Values from experiment

## AgBiO3 (R-3, hexagonal axes, 30 atoms per cell, neutron powder diffraction)
Lab-measured results
volume of the unit cell: 444.2 Å³